First-principles data

Ti₂InN (R3̄m, #166) by anisotropic Eliashberg theory in PBEsol → anisotropic Eliashberg Tc 6.3 K; vs measured: Ti2InN (Cr2AlC type, P63/mmc): superconducting temperature 7.3 K (polycrystal, resistivity)
δ′-NbN (P6₃/mmc, #194) by DFT-PBEsol → ρph(300 K) in the ab plane 15.83 μΩ·cm, ρph(300 K) along c 12.93 μΩ·cm, electron-phonon coupling parameter 0.187, electronic mean free path ℓ at 300 K 15.46 nm; vs measured: NbN (Fm-3m): electron–phonon coupling constant 0.906 (by McMillan's formula); NbN (phase not stated): resistivity 58 μΩ cm, resistivity 78 μΩ cm
CdReCO₆ (P1̄, #2) by DFT-r2SCAN → theoretical density 4.36 g/cm³, crystal binding energy relative to isolated atoms 5.23 eV atom⁻¹
AgInSe2 (R-3m) by PET-OMAD-S (machine-learned potential) → cell volume per atom 21.7 Å³ per atom; vs measured: AgInSe2 (I-42d): volume 27.27 Å³/atom (diffraction)
RhPdPb₄ (I422, #97) by DFT-r2SCAN → phonon-limited resistivity at 300 K along the most conductive direction (r2SCAN) 40.32 μΩ·cm
Ca₃Mg₂Au₂Te₂ (R3̄m, #166) by r2SCAN+rVV10 → solar absorptance αs (flat surface) 50 %
GaBP₂ (P3m1, #156), +1.2% biaxial strain parallel to (0001) by HSE06@PBE → calculated Eg 1.15 eV
BaAlSiH (P3m1, #156) by PET-OMAD-S (machine-learned potential) → polycrystalline shear modulus in the Voigt-Reuss-Hill approximation 36.92 GPa, E_VRH 88.63 GPa, second-order elastic constant C11 120.3 GPa, second-order elastic constant C12 33.31 GPa, second-order elastic constant C13 25.48 GPa, second-order elastic constant C33 60.84 GPa
Ni2Ga3 (P-3m1), -1% biaxial strain in the (0001) plane by LDA+SOC → N(E) within ~0.2 eV of EF 0.267 states/eV per atom
LiTiBO4 (I-4) by DFT-HSE06 → calculated minimum direct band gap 5.87 eV
Li₃InCl₆ (P1, #1) by r2SCAN+rVV10 → formation energy -1.83 eV atom⁻¹
InAl2PAs2 (P3m1), -1.5% uniaxial strain along [1-100] by DFT-PBEsol → calculated min. direct gap 0.834 eV
Sn₃OS₂ (Cmcm, #63) by DFT-HSE06 → calculated Eg 0.88 eV
LiPd2Al4 (R-3m) by DFT-r2SCAN → formation energy -0.67 eV atom⁻¹
PbTiS₃ (P4mm, #99) by DFT-PBE (remark: doubtful: it includes the strain energy of another functional's geometry) → formation energy -0.89 eV atom⁻¹
CuCrO₂ (Pnma, #62) by r2SCAN+U, averaged at 300 K → average hole effective mass 1.85 m0